Experimentally, CaF2 (Fm-3m) has a volume of 13.59 Å³/atom (diffraction).
Task: estimate the DFT (PBE) result for fluorite CaF2.
Answer: average volume per atom 13.9 Å3/atom

Q: What does r²SCAN+rVV10 give for TiO(SeO4) (space group No. 14)?
A: The average volume per atom is 12.7 Å3/atom.

Q: What does r2SCAN meta-GGA give for ScMg2 (space group No. 164)?
A: The average volume per atom is 23.7 Å3/atom.

Experiment gives KBiO2 (C2/c) a volume of 18.92 Å³/atom (diffraction).
Task: estimate the r²SCAN+rVV10 result for KBiO2 (space group No. 166).
Answer: average volume per atom 17.2 Å3/atom

When TlBr (Pm-3m) is measured, the volume is 31.52 Å³/atom (diffraction).
Task: estimate the r2SCAN meta-GGA result for rock-salt TlBr (space group Fm-3m).
Answer: average volume per atom 37.3 Å3/atom

As measured, LiCl (Fm-3m) has a volume of 17.00 Å³/atom (diffraction).
Q: What does PET-MAD-S 1.6+D3(BJ) (machine-learned potential) give for rock salt LiCl?
A: The average volume per atom is 16.3 Å3/atom.

Task: estimate the r2SCAN meta-GGA result for WOsB (space group Fddd) (no spin).
Answer: average volume per atom 11.7 Å3/atom

In experiments on CdTe (F-43m), the volume is 34.01 Å³/atom (diffraction).
Task: estimate the DFT-LDA result for wurtzite CdTe.
Answer: average volume per atom 33.1 Å3/atom